First-principles data

Ti6FeNi5 (space group P2/m) | DFT (r2SCAN) | theoretical energy band gap: 0.00 eV
CClN (space group I4mm), pressurized to 4.5 GPa | HSE06+D3 | theoretical energy band gap: 5.92 eV
Mn4CoNi7Al4 (space group P-43m) | DFT (r2SCAN) | theoretical energy band gap: 0.00 eV
Dy2V2O7 (space group Fd-3m) | hybrid DFT (HSE06) (remark: 4f levels left out) | theoretical energy band gap: 2.03 eV
K14LaTcSi4O20 (space group I-4) | hybrid DFT (HSE06) | theoretical energy band gap: 1.03 eV
Pt2Co7Ni (space group P3m1), pressurized to 20 GPa | r2SCAN-L | theoretical energy band gap: 0.00 eV
γ-InSe (space group R3m), under +4.5% shear between [1-100] and [0001] | PBEsol+D3 | theoretical energy band gap: 0.20 eV [lab value: unstrained InSe (γ, R3m): band gap 1.25 eV (single crystal, 298 K, PL peak energy, exfoliated multilayer flake about 20 nm thick, photoluminescence)]
GdHoAg2O4 (space group P-3m1) | hybrid DFT (HSE06) (remark: 4f levels left out) | theoretical energy band gap: 3.79 eV
Mg8SSe7 (space group P3m1), -1.5% biaxial strain in the (0001) plane | evGW0@r2SCAN | theoretical energy band gap: 4.51 eV
Ag3Zn2F7 (space group I4/mmm), at 16 GPa | hybrid DFT (HSE06) | theoretical energy band gap: 3.21 eV
Ca2Au7Zn12 (space group P-3) | DFT (r2SCAN) | theoretical energy band gap: 0.00 eV
MnPtCuAl, (110)-oriented slab, ~11 Å thick | PBEsol+DMFT | theoretical energy band gap: 0.00 eV
orthorhombic ZnGeN2 (space group Pna21), on the r2SCAN structure | HISS | theoretical energy band gap: 4.11 eV [lab value: band gap 3.4 eV (beta-NaFeO2-type orthorhombic, powder, UV-vis diffuse reflectance)]
NiCo(PO4)2 (space group P21/m) | hybrid DFT (HSE06) | theoretical energy band gap: 1.63 eV
Pt3GeSi2 (space group P21/m) | hybrid DFT (HSE06) | theoretical energy band gap: 0.00 eV
La2CoPdO6 (space group R-3) | hybrid DFT (HSE06) | theoretical energy band gap: 2.35 eV
LuSb3O9 (space group Cc) | r2SCAN+rVV10 | theoretical energy band gap: 2.08 eV
SrCa3Mg4Si8O24 (space group P2) | hybrid DFT (HSE06) | theoretical energy band gap: 6.96 eV
MgB (space group Fmmm) | DFT (r2SCAN) | theoretical energy band gap: 0.00 eV
TiSnPtS6 (space group P3m1) | rev-vdW-DF2 | theoretical energy band gap: 0.18 eV
Cs3GdSb2O6 (space group P-3m1) | hybrid DFT (HSE06) | theoretical energy band gap: 3.80 eV
Ni4Pt (space group I4/m) | hybrid DFT (HSE06) | theoretical energy band gap: 0.00 eV
Sc2I2Cl (space group C2/m) | r2SCAN+rVV10 | theoretical energy band gap: 0.62 eV
CuGaS2 (space group I-42d), lattice fixed to that of CuGaSe2 | mBJ | theoretical energy band gap: 0.71 eV [lab value: unstrained CuGaS2 (chalcopyrite, I-42d): band gap 2.38 eV (298 K)]